CaZnZrF8 (I-4) (ion: Mn2+, site: Ca) was studied in a hybrid's calculation of manganese's light (HSE06 ΔSCF on r²SCAN+U's structure, scaled to measurement), where its luminescence energy of divalent manganese equals 2.56 eV. Within DFT-r2SCAN, K2SnO2 (P212121, orthorhombic) is found to have a number of electrons in occupied 2p states per O atom of 5.1 and a band center ε_2p − E_VBM of occupied O states of -2.24 eV. Sr5SnSe6 (C2/m, monoclinic) was studied in r²SCAN+rVV10, where its calculated direct gap Eg,dir with spin-orbit coupling included equals 2.55 eV. NpSi2 (neptunium disilicide) (C2/c, monoclinic) ((001) biaxial strain, ε = +3%) was studied in DFT-PBEsol (remark: doubtful: the result may have an error that comes from the set-up or the analysis), where its largest local spin magnetic moment μ_spin equals 3.426 μB. Within r²SCAN+rVV10, orthorhombic SrZrO3 (001) on top of NiAl (110) (remark: it rests on a soft mode; this method missed its lab check) is found to have a film's static dielectric constant along the surface normal of 31.6. Rb3GdI4Br2 (C2, monoclinic) was studied in r²SCAN+rVV10, where its on-site magnetic moment m_Gd equals 6.98 μB. Within r²SCAN+rVV10 shifted to the HSE06 gap, Rb2ZrTe3 (P21/c) is found to have a long-wavelength refractive index of 3.07, an electronic dielectric constant of 9.43, a n at 589 nm of 3.32, an optical birefringence (λ → ∞) of 1.157, a birefringence at 589 nm of 0.104 and a direct absorption onset at α = 1 μm⁻¹ of 0.80 eV. MgCu5 (P-62m, hexagonal) was studied in DFT (LDA), where its average DOS within approximately ±0.2 eV of the Fermi level equals 0.298 states/eV per atom. LaIrH6 (R-3m) was studied in PBEsol+SOC, where its reciprocal of the direction-averaged inverse hole effective mass equals 0.417 m₀. Within DFT-PBEsol, Ta3Cu5 (P4/mmm, tetragonal) ((001) biaxial strain, ε = +1.6%) is found to have an atomic volume of 13.9 A^3/atom. A neutral V_Ir center in Remeika phase Sr3Ir4Sn13 (Ir-rich) was studied in DFT-r2SCAN (remark: Another defect let the crystal relax to a form that is 3 meV per atom lower, so the crystal may be unstable, though in a metal so small a gain may come from the sampling of k-points), where its formation energy E_f equals 2.05 eV. Within r²SCAN+rVV10, KCuMgSe2 (P2/c, monoclinic) is found to have an energy above hull (E_hull) of 48 meV per atom, a cohesive energy per atom of 3.50 eV per atom and a density of 3.75 g/cm³. CaLa2GeO6 (R-3) was studied in DFT-r2SCAN, where its effective mass of conduction electrons within the a–b plane equals 7.2 m₀ and its effective electron mass in the c direction equals 9.0 m₀. Within DFT-r2SCAN, Ba3Er2O5Cl2 (I4/mmm) is found to have an atomic volume of 19.9 A^3/atom. The 119Sn Mössbauer effect in AlSnS2 (P3m1, trigonal) was studied in r²SCAN+rVV10, where its isomer shift (IS) at the Sn site relative to CaSnO3 or SnO2 equals 3.10 mm/s and its Sn Mössbauer ΔEQ equals -0.02 mm/s. Within DFT-r2SCAN, Pd5Sn (C2/m, monoclinic) is found to have a density of states at the Fermi level with spin-orbit coupling of 0.55 per eV per atom. A V_O center in Li3Zn2SbO6 (C2/m, monoclinic) (most favourable growth environment for this defect, position 4i, (x, y, z) = (0.26, 0, 0.73)) was studied in r²SCAN with HSE06 band edges (remark: further charges may be stable), where its defect formation energy at the valence band maximum (q = +2) equals -3.34 eV, its defect formation energy at the valence band maximum (q = +1) equals -1.09 eV and its defect formation energy at the valence band maximum (q = 0) equals 1.23 eV. A neutral O_i center in La3Cu4P4 (Immm, orthorhombic) (pure-element reservoirs, 33-atom supercell) was studied in r²SCAN+D3(BJ)-ATM (remark: doubtful: it includes the strain energy of another functional's geometry), where its formation energy E_f equals -4.23 eV. When K2PdBr4 (P4/mmm) is measured, the optical gap is 1.82 eV (single crystal, 8 K, optical absorption). K2PdBr4 (potassium tetrabromopalladate) (P4/mmm, tetragonal) was studied in DFT-HSE06, where its calculated Eg equals 2.49 eV. Within DFT-r2SCAN, Yb3TlN (Pm-3m, cubic) is found to have a CIELAB lightness L* of 65, a CIELAB a* (+ red, − green) of 2, a CIELAB b* of -5 and a metric chroma C*ab of 5. Within DFT-r2SCAN, BaNiF6 (barium hexafluoronickelate(IV)) (R-3m, rhombohedral) (under uniaxial strain of -1% in the [1-100] direction) is found to have a frequency of the lowest Γ-point optical mode (negative values denote imaginary frequencies) of -47.84 cm⁻¹, an average electronic part of the relative permittivity of 2.896 and a n∞ (orientational average) of 1.702. Within r²SCAN+rVV10, amorphous Al65Ti19Sr16 oxide (remark: a learned potential made the glass) is found to have a Cahill-Pohl minimum thermal conductivity at 300 K of 1.2 W/(m·K), a glass-limit thermal conductivity from Cahill's formula for T ≫ ΘD of 1.5 W/(m·K), a longitudinal sound velocity vl of 6.70 km/s and a shear-wave velocity VS of 3.60 km/s. NdNiSb2 (P4/nmm, tetragonal) was studied in DFT-r2SCAN, where its shortest Ni–Sb bond length equals 2.53 Å, its smallest antimony–antimony separation d_min equals 3.10 Å and its shortest Nd–Ni bond length equals 3.23 Å. Within DFT-r2SCAN, FePd5Zn4 (P4/mmm, tetragonal) is found to have a shear modulus of 52.1 GPa, a Young's modulus of 141 GPa, a Poisson ratio (ν) of 0.35, a density of 10.1 g/cm³, a bulk modulus of 156 GPa and a universal elastic anisotropy (AU) of 2.1.